HSE06 run on trigonal Ba3Ti3O6(BO3)2 in #157 finished: calculated energy gap = 4.2 eV
HSE06 run on orthorhombic BaHg2ZnSe4 in #23 finished: calculated energy gap = 1.7 eV
r2SCAN run on LiTi2Al5 in P4/mmm finished: calculated energy gap = 0.0 eV
HSE06@PBE run on stishovite (silica) in #136 finished: calculated energy gap = 7.7 eV [observed: optical gap 8.75 eV (single crystal, 290 K, optical absorption threshold)]
HSE06@PBE run on rhombohedral NaP3 in #166 finished: calculated energy gap = 1.2 eV
HSE06@PBE run on orthorhombic KLiAu2S2 in #38 finished: calculated energy gap = 2.7 eV
r²SCAN+rVV10 run on monoclinic HgZnTeCl2 in #11, spin polarisation off finished: calculated energy gap = 2.2 eV
HSE06@PBE run on monoclinic InAl2GaSe6 in #8, freestanding sheet, 2 ML finished: calculated energy gap = 1.1 eV
HSE06@PBE run on rhombohedral GaAlO3 in #148 finished: calculated energy gap = 5.5 eV [observed: GaAlO3 (alloy, R-3c): band gap 6.45 eV (film, XPS energy-loss onset)]
r²SCAN+rVV10 run on triclinic AsCl2F in #2 finished: calculated energy gap = 4.6 eV
HSE06 run on orthorhombic MoO2Cl2·H2O in #31 finished: calculated energy gap = 3.6 eV
PBE run on trigonal TiWTaC3 in #156 finished: calculated energy gap = 0.0 eV